Crystal & Space group & Case & Theory & Remark & Result & measured \\
\hline
YGaF$_6$ & Fm$\bar{3}$m & - & SevenNet-0 (machine-learned potential) & - & lowest zone-center optical phonon frequency (negative if imaginary) -31.14 1/cm & - \\
Mg4SSe2Te & P-4m2 & - & PET-OMAD-S (machine-learned potential) & - & lowest zone-center optical phonon frequency (negative if imaginary) 45.88 1/cm & - \\
Cd$_2$GaBiO$_6$ & R3 & - & GGA-PBEsol & - & lowest zone-center optical phonon frequency (negative if imaginary) 93.46 1/cm & - \\
ZrMoS4 & Pm & +3% biaxial strain in the (001) plane & rVV10 & - & lowest zone-center optical phonon frequency (negative if imaginary) 98.61 1/cm & - \\
GaAl2P3 & Immm & - & HSE03 & - & lowest zone-center optical phonon frequency (negative if imaginary) 66.61 1/cm & - \\
ScAgS$_2$ & P$\bar{3}$m1 & - & GGA-PBEsol & - & lowest zone-center optical phonon frequency (negative if imaginary) 52.18 1/cm & - \\
β-Sn & - & -3.6% strain along the [100] axis, no transverse cell relaxation & r2SCAN meta-GGA & - & lowest zone-center optical phonon frequency (negative if imaginary) 48.32 1/cm; electron-phonon coupling parameter 0.759; average distance an electron travels between collisions at room temperature 9.662 nm & unstrained Sn (I41/amd): electron–phonon coupling constant 0.6 (by McMillan's formula, inverted McMillan formula from Tc and the Debye temperature) \\
LiS$_8$ & P$\bar{1}$ & - & optB88-vdW & doubtful: the cells may differ in a second way, such as a distortion that only some of them made, so their differences needn't come from the stated change & lowest zone-center optical phonon frequency (negative if imaginary) 59.67 1/cm & - \\
H$_2$SeCl & P1 & at 4 GPa & HSE06+D3(BJ) & - & lowest zone-center optical phonon frequency (negative if imaginary) 40.05 1/cm & - \\
InCl$_2$Br & C2/m & - & DFT-LDA & - & lowest zone-center optical phonon frequency (negative if imaginary) 53.47 1/cm & - \\
In$_2$Al$_5$As$_6$P & R3m & - & MACE-MPA-0 (machine-learned potential) & - & lowest zone-center optical phonon frequency (negative if imaginary) 30.40 1/cm & - \\
CsRbAuBi & Ama2 & - & GGA-PBEsol & - & lowest zone-center optical phonon frequency (negative if imaginary) 25.09 1/cm & - \\
BeZn$_3$TeS$_3$ & Amm2 & - & PET-OMAD-S+D3(BJ) (machine-learned potential) & - & lowest zone-center optical phonon frequency (negative if imaginary) 62.94 1/cm & - \\
Cu$_2$ZnSnS$_2$Se$_2$ & Fmm2 & - & GGA-PBEsol & - & lowest zone-center optical phonon frequency (negative if imaginary) 60.61 1/cm; direction-averaged lattice contribution to the thermal conductivity at room temperature 8.511 W/m·K; direction-averaged lattice contribution to the thermal conductivity at room temperature with every element isotopically pure 8.655 W/m·K & - \\
InGaAlP$_3$ & Cm & - & GGA-PBEsol & - & lowest zone-center optical phonon frequency (negative if imaginary) 79.42 1/cm; mean high-frequency relative permittivity 9.952; direction-averaged lattice contribution to the thermal conductivity at room temperature 30.74 W/m·K; direction-averaged lattice contribution to the thermal conductivity at room temperature with every element isotopically pure 30.98 W/m·K; n$_{avg}$ (long-wavelength limit, mean over directions) 3.155 & - \\
Er2ScInO & P4/mmm & - & SevenNet-l3i5 (machine-learned potential) & - & lowest zone-center optical phonon frequency (negative if imaginary) -122.2 1/cm & - \\